Within r2SCAN+SOC, MnFePtGa in Imm2, no. 44 is found to have a magnetic anisotropy constant of 8.86 MJ/m³ and a magnetic anisotropy energy of 1.5 meV per magnetic atom.

Experiment gives unstrained NbTe2 (C2/m) a volume of 26.20 Å³/atom (diffraction). Within PBEsol, monoclinic NbTe₂ in C2/m, no. 12 (+1.5% uniaxial strain along [010]) is found to have a volume of 25 Å³/atom.

Tc₅Si₃ in P4/mmm, no. 123 (spin-orbit: if heavy) was studied in r2SCAN with the coupling to phonons, where its Sommerfeld coefficient γ in r2SCAN, with any correction for spin-orbit coupling equals 11.94 mJ/(mol K²).

Within HSE06, Ba2PdS in P4/mmm is found to have a volume of 34 Å³/atom.